Computed values

* rutile-type RuO2, +2.25% uniaxial strain along [110], other dimensions held: DFT-PBEsol resistivity ρ at 300 K 47.7 μΩ cm [measured: unstrained RuO2 (P42/mnm): resistivity = 36.1 μΩ cm (single crystal, 300 K)]
* Cd(NH3)I2 [Cm]: optB86b-vdW formation energy -0.45 eV atom⁻¹
* (11-20)-oriented Al2CTe surface [R3m], 5.4 Å film: DFT-PBEsol surface electron affinity (EA) 4.25 eV
* RbK3TiS4 [R3m]: DFT-HSE06 magnetization M 0.00 μB per atom
* InBr [Fm-3m]: DFT-r2SCAN magnetization M 0.00 μB per atom
* CaSnTe2 [P4/mmm]: DFT-PBE crystal density 5.22 g/cm3, formation energy ΔE_cp relative to the most competing phases 5 meV/atom, cohesive energy per atom 3.44 eV atom⁻¹
* V2AlC MAX phase [P6_3/mmc]: DFT-PBEsol basal-plane ρ_e-ph at 300 K 12.56 μΩ cm, c-axis resistivity due to electron-phonon scattering at 300 K 47.51 μΩ cm, electron-phonon interaction constant lambda 0.263, mean free path l_e of conduction electrons at 300 K 7.987 nm [measured: resistivity = 80 μΩ cm (polycrystal, 295 K, four-probe), resistivity = 26 μΩ cm (295 K)]
* ZrGa2 [Cmmm]: DFT-r2SCAN crystal density 7.21 g/cm3, cohesive energy per atom 4.41 eV atom⁻¹, DOS at the Fermi level 0.31 per eV per atom
* ScAlIn2 [P4/mmm]: PET-OMAD-S (machine-learned potential) G_VRH 35.35 GPa, VRH-averaged elastic modulus E 90.57 GPa, maximum zone-centre phonon frequency ω_max of the modelled cell 245.2 cm-1, energy relative to the composition-weighted average of ScAl3 and ScIn3 in their Pm-3m forms 43.68 meV/atom, Poisson's ratio from the Hill-averaged bulk and shear moduli 0.281, longitudinal wave velocity of the polycrystalline aggregate 4.336 km s⁻¹
* Cs2MnAt4 [I-42m]: r2SCAN+rVV10 (remark: the magnetic order is undecided) highest magnetic moment on any atom 4.49 μ_B, magnetization 0.17 T, energy of the lowest non-ferromagnetic order relative to the ferromagnetic state 0.0 meV per magnetic atom
* Y5Si3H [P63/mcm], no spin: DFT-PBE crystal density 4.53 g/cm3, cohesive energy per atom 4.84 eV atom⁻¹, DOS at the Fermi level 0.55 per eV per atom
* Hf3N2Cl2 [R3m]: r2SCAN+rVV10 width of the spectral range with hyperbolic behavior 0.23 eV, C* (CIE L*C*h) 14, CIE L* 84, CIELAB red–green component -7, CIE 1976 colour parameter b* 11, lowest plasma energy E_p over electric-field directions 0.78 eV
* AcTeBr [P4/nmm]: r2SCAN+rVV10 formation energy -2.15 eV atom⁻¹
* NaAlTe2 [Pna2_1]: DFT-HSE06 calculated minimum direct band gap 3.06 eV
* B2 W0.5Mo0.5 [Pm-3m]: DFT-PBEsol (remark: without LO-TO splitting) highest optical phonon frequency at Γ 189 cm-1
* Li4AlH3O2 [R-3m]: the Bethe-Salpeter equation (on r2SCAN's bands) BSE-calculated electron–hole binding energy of the lowest-lying spin-singlet exciton 0.700 eV, energy of the first bright exciton relative to the lowest singlet exciton 0.000 meV, total oscillator strength of the first bright excitonic transition 10.13 per nm³
* rocksalt ScS: DFT-PBEsol (remark: doubtful) resistivity ρ at 300 K 27.7 μΩ cm [measured: resistivity = 20 μΩ cm (300 K)]
* LaRh2Ge7 [Cmcm]: DFT-r2SCAN formation energy -0.38 eV atom⁻¹
* MnAlOF5 [Pc]: r2SCAN+U crystal density 3.80 g/cm3
* Tm2NiSiO6 [P2_1/c]: DFT-PBE (remark: 4f moments left out) magnetization M 0.20 μB per atom
* CaCN2 [R-3m], +0.75% biaxial strain in the (0001) plane: WC mean atomic volume 14.5 Å³ per atom [measured: unstrained CaCN2 (R-3m): volume = 14.54 Å³/atom (diffraction)]
* cubic CdTe, -3% uniaxial strain along [001]: DFT-r2SCAN m_e* 0.09 m0 [measured: unstrained CdTe (F-43m): electron mass = 0.096 m_e]
* BaSi2 [P4_332]: DFT-HSE06 calculated minimum direct band gap 0.37 eV [measured: BaSi2 (Pnma): smallest direct gap = 1.39 eV (film, 500 nm, 295 K, direct absorption edge from photocurrent spectrum)]
* β-Sn, -2.4% biaxial strain in the (001) plane, other dimensions held: PET-OMAD-S (machine-learned potential) lowest zone-center optical phonon frequency (negative if imaginary) 46.04 cm-1
* W7Ta [P-4m2]: DFT-r2SCAN (remark: without LO-TO splitting) highest optical phonon frequency at Γ 259 cm-1
* KCoO2 [I-42d], transition: Néel: PBE+U linear response, Monte Carlo Néel temperature from linear-response theory 704 K
* BiTh2N2 [I4/mmm]: DFT-r2SCAN magnetization M 0.00 μB per atom
* TiAlB4 [P6/mmm]: DFT-r2SCAN line resistivity at 8 nm linewidth and 300 K (square cross-section, r2SCAN) 22.9 μΩ cm
* Ge, doped with 10^20.47 cm⁻³ Ga, grown at 900 °C with 10^0 bar of hydrogen, annealed at 725 °C: VASP (PBEsol with hybrid band edges) log10 hole carrier concentration (cm-3) 20.47, log10 concentration at the solubility limit (at./cm³) 20.67
* CuSe [R-3m]: DFT-r2SCAN formation energy -0.10 eV atom⁻¹ [measured: CuSe (α, P63/mmc): formation enthalpy = -39.5 kJ/mol (298 K)]
* InAlO3 [R3m], -1.5% biaxial strain in the (0001) plane: PET-OMAD-S+D3(BJ) (machine-learned potential) average lattice thermal conductivity at 300 K 34.63 W m-1 K-1, κ_L (⊥ c, 300 K) 37.69 W m-1 K-1, c-axis lattice thermal conductivity at 300 K 28.50 W m-1 K-1, κ_l,avg (300 K, no isotope scattering) 34.70 W m-1 K-1
* GdFe4Ga2Al6 [Immm]: DFT-PBE crystal density 5.93 g/cm3, formation energy ΔE_cp relative to the most competing phases 19 meV/atom, cohesive energy per atom 4.18 eV atom⁻¹, DOS at the Fermi level 0.59 per eV per atom